{"formula": "tetragonal NpNiAsN", "sg": "P4/nmm, tetragonal", "xc": "r²SCAN", "density of states at the Fermi level with spin-orbit coupling [per eV per atom]": 0.64}
{"formula": "tetragonal W2FePt9", "sg": "P4/mmm, tetragonal", "xc": "PBEsol+SOC", "magnetic moment [μ_B/atom]": 0.24}
{"formula": "tetragonal MgPd5In2", "sg": "I4/mmm, tetragonal", "xc": "r²SCAN", "zz component of the Mg electric-field-gradient tensor in its principal axis system [×10²¹ V/m²]": 0.22, "magnesium electric field gradient (EFG) asymmetry parameter": 0.00, "absolute value of the nuclear quadrupole coupling constant of magnesium [MHz]": 1.06, "highest zero-field quadrupole resonance frequency of the Mg nuclei [MHz]": 0.317, "zz component of the In electric-field-gradient tensor in its principal axis system [×10²¹ V/m²]": -1.76, "indium electric field gradient (EFG) asymmetry parameter": 0.00}
{"formula": "orthorhombic AgZnPS4", "sg": "Pna2_1, orthorhombic", "case": "zinc-on-sulfur antisite defect (Zn_S), at (0.11, 0.75, 0.33), Wyckoff 4a", "xc": "r²SCAN with HSE06 band edges", "E_ZPL (hole capture, initial charge -2) [eV]": 1.81, "E_rel (h⁺ capture at q = -2) [eV]": 0.43, "mean phonon energy of the q → q + 1 hole-capture transition with q = -2 [meV]": 27, "lower-bound Huang-Rhys factor for capture of a hole by the defect with charge -2": 16.1, "classical hole capture barrier (q = -2) [eV]": 1.10, "Eem (radiative h⁺ capture, initial charge -2) [eV]": 1.38}
{"formula": "MgAl3SiN5", "sg": "P21", "case": "temperature: 300", "xc": "r²SCAN+rVV10", "phonon thermal conductivity κph in the direction where it is highest, from the Boltzmann equation with r2SCAN at 300 K [W/(m·K)]": 118.10, "directionally averaged lattice thermal conductivity κl at 300 K for a monoisotopic composition (Peierls–Boltzmann equation, r2SCAN) [W/(m·K)]": 111.19, "four-phonon contribution to the total scattering rate of heat-carrying phonons at 300 K (BTE, r2SCAN) [%]": 1.8, "phonon mean free path at which the normalized cumulative κL reaches 0.5 (BTE with r2SCAN, T = 300 K) [nm]": 354.8, "lattice contribution to the thermal conductivity along a at 300 K (Boltzmann transport, r2SCAN functional) [W/(m·K)]": 100.65, "lattice thermal conductivity along the b axis at 300 K (BTE, r2SCAN) [W/(m·K)]": 118.10}
{"formula": "NaS", "sg": "Cmce", "xc": "r²SCAN", "lowest optical phonon frequency at Γ (imaginary shown as negative) [1/cm]": 51.09, "mean high-frequency relative permittivity": 3.476, "long-wavelength refractive index n∞ averaged over polarisation directions": 1.865}
{"formula": "tetragonal TiVFeRu", "sg": "P4mm, tetragonal", "xc": "r²SCAN", "Drude plasma energy ħΩ_p [eV]": 4.00, "r.m.s. Fermi speed [×10⁵ m/s]": 3.51, "figure of merit ρ0λ [×10⁻¹⁶ Ω m²]": 11.5, "lowest Drude plasma frequency [eV]": 3.99, "largest principal plasma frequency [eV]": 4.02, "ρλ product along the best axis [×10⁻¹⁶ Ω m²]": 10.8}
{"formula": "monoclinic LaBiO4", "sg": "C2/c, monoclinic", "case": "lanthanum vacancy (V_La)", "xc": "r²SCAN with HSE06 band edges", "remark": "further charges may be stable", "number of unpaired spins in charge state +3": 0.00, "number of unpaired spins in charge state +1": 2, "number of unpaired spins in charge state -1": 0.00, "number of unpaired spins in charge state -3": 0.00}
{"formula": "amorphous Se68Ge18Ga14", "xc": "r²SCAN+rVV10", "remark": "a learned potential made the glass; its conductivities tend to be high", "Cahill-Watson-Pohl minimum thermal conductivity at T = 300 K [W/(m·K)]": 0.28, "κ_min (Cahill-Pohl, high-T limit) [W/(m·K)]": 0.28, "longitudinal acoustic velocity [km/s]": 2.30, "transverse sound speed cT [km/s]": 1.26}
{"formula": "tetragonal AcLa2O4Br", "sg": "P4/mmm, tetragonal", "xc": "SevenNet-l3i5 (machine-learned potential)", "atomic volume [A^3/atom]": 21.2}
{"formula": "Cs3SbS4", "sg": "Pnma", "xc": "r²SCAN+rVV10", "cesium phonon band centre [1/cm]": 56, "antimony phonon band centre [1/cm]": 162, "sulfur phonon band centre [1/cm]": 196}
{"formula": "orthorhombic LuZn2", "sg": "Imma, orthorhombic", "case": "(0 0 1)-oriented surface, terminated by 2 Zn, with Lu beneath", "xc": "r²SCAN", "electron work function [eV]": 4.25}
{"formula": "orthorhombic MnGa2WO8", "sg": "Cmmm, orthorhombic", "xc": "HSE06", "calculated minimum direct band gap [eV]": 2.32, "bandgap calculated with spin–orbit coupling (SOC) [eV]": 2.32}
{"formula": "Heusler Fe2TiGa", "case": "(3 1 1)-oriented surface", "xc": "r²SCAN", "electron work function [eV]": 3.82}
{"formula": "orthorhombic BaSi6N8", "sg": "Imm2, orthorhombic", "case": "(0 1 0)-oriented surface, terminated by 2 N, with N beneath", "xc": "r²SCAN", "surface formation energy [J/m^2]": 2.37}
{"formula": "monoclinic Ba2In2SnBi4", "sg": "C2/m, monoclinic", "xc": "r²SCAN+rVV10", "avg. Bader vol. (Ba) [Å^3]": 29.7, "avg. Bader vol. (In) [Å^3]": 27.1, "avg. Bader vol. (Sn) [Å^3]": 30.3, "avg. Bader vol. (Bi) [Å^3]": 40.9}
{"formula": "rhombohedral ZrP2Se6", "sg": "R3, rhombohedral", "xc": "r²SCAN+rVV10", "elastic stiffness constant C15 [GPa]": 2.6}
{"formula": "orthorhombic BaMnO2Cl", "sg": "Cmcm, orthorhombic", "xc": "r²SCAN+U", "magnetic moment [μ_B/atom]": 0.00}
{"formula": "rhombohedral Ta2Mn3Co", "sg": "R-3m, rhombohedral", "xc": "r²SCAN", "interband part of Im ε(ω) at a photon energy of 0.5 eV": 46, "interband part of Im ε(ω) at a photon energy of 0.75 eV": 35, "interband part of Im ε(ω) at a photon energy of 1 eV": 39, "interband part of Im ε(ω) at a photon energy of 1.25 eV": 42, "interband part of Im ε(ω) at a photon energy of 1.5 eV": 41, "interband part of Im ε(ω) at a photon energy of 2 eV": 31}
{"formula": "ε-Au3In", "case": "P = 9 GPa", "xc": "PET-OMAD-S (machine-learned potential)", "remark": "without LO-TO splitting", "highest optical phonon frequency at Γ [1/cm]": 186}
{"formula": "hexagonal MoSeS", "sg": "P-6m2, hexagonal", "case": "nitrogen substituting for selenium (N_Se)", "xc": "r²SCAN+rVV10 with HSE06 band edges", "remark": "further charges may be stable", "number of unpaired spins in charge state 0": 1}
{"formula": "Rb2KScBr6", "sg": "P21/c", "xc": "r²SCAN with spin–orbit coupling", "hole-band spin splitting [meV]": 0.00, "k-linear spin-splitting coefficient of the valence band [eV Å]": 0.00, "conduction-band spin splitting Δc [meV]": 0.00, "spin-splitting strength α in the conduction band [eV Å]": 0.00}
{"formula": "monoclinic NiO(OH)", "sg": "Cm, monoclinic", "xc": "HSE06", "calculated minimum direct band gap [eV]": 2.21}
{"formula": "LiGaS2", "sg": "Pna21", "lab value": "band gap = 4.15 eV (orthorhombic Pna21, single crystal, optical absorption)", "xc": "HSE06", "calculated bandgap energy [eV]": 4.25}
{"formula": "ZrZn2/AlN (10-10) interface", "xc": "r²SCAN with HSE06 band edges", "remark": "this method failed its lab check", "electron barrier height [eV]": 2.89, "hole barrier height [eV]": 2.72}
{"formula": "β-NaFeO2-structured MgSiN2 (010)–Pt (111) interface", "xc": "r²SCAN+rVV10", "interface distance d_int [Å]": 2.00}
{"formula": "monoclinic KBa2ReN4", "sg": "P2_1, monoclinic", "xc": "r²SCAN", "2p orbital population per N atom (occupied states)": 4.3, "occupied N 2p band centre relative to the VBM [eV]": -1.71}
{"formula": "monoclinic C12H16CaN12O16Rb2", "sg": "C2/m, monoclinic", "xc": "r²SCAN+rVV10", "E_form [eV atom⁻¹]": -0.96}
{"formula": "hexagonal ordered BaAgSb0.5P0.5", "sg": "P-6m2, hexagonal", "case": "121Sb Mössbauer spectrum", "xc": "r²SCAN+rVV10", "δ(Sb) relative to InSb [mm/s]": 1.61, "Sb Mössbauer quadrupole coupling constant e²qQ [mm/s]": 4.17, "zz component of the Sb electric-field-gradient tensor in its principal axis system [×10²¹ V/m²]": -9.52, "antimony electric field gradient (EFG) asymmetry parameter": 0.00}
{"formula": "hexagonal ordered SrTe0.5S0.5", "sg": "P6_3/mmc, hexagonal", "xc": "r²SCAN+rVV10", "hole effective mass in the ab plane [m_0]": 0.67, "effective mass of holes in the c direction [m_0]": 1.4}
{"formula": "tetragonal Mn2P", "sg": "P4/nmm, tetragonal", "lab value": "Mn2P (P-62m): band gap = 0 eV (a metal, no gap)", "xc": "r²SCAN", "calculated bandgap energy [eV]": 0.00}
{"formula": "monoclinic Sb2O(SO4)2", "sg": "C2/c, monoclinic", "case": "(1 0 -1)-oriented surface", "xc": "r²SCAN", "surface formation energy [J/m^2]": 0.23}